rutile RuO₂ | GGA-PBEsol | cell volume per atom 10.3 Å³/atom [measured: volume 10.45 Å³/atom (diffraction)]
orthorhombic As3 Cl1 Ga4 S1 [Pmn2₁, No. 31], temperature: 300, bands: hse06, carriers: electrons, doping: 19 | r2SCAN's bands fitted to HSE06's (with spin-orbit coupling) | E_CBM − E_VBM of the bands used (HSE06+SOC) 1.48 eV
hexagonal Al1 Ni2 Sc1 [P6₃/mmc, No. 194] | r²SCAN | cell volume per atom 14.4 Å³/atom
Li3LaP2 [P-3m1], start: HSE06 | G0W0 from HSE06 | minimum direct G0W0 band gap (HSE06 starting point) 1.62 eV | G0W0 offset of the lowest direct gap above the band gap (HSE06 starting point) 0.47 eV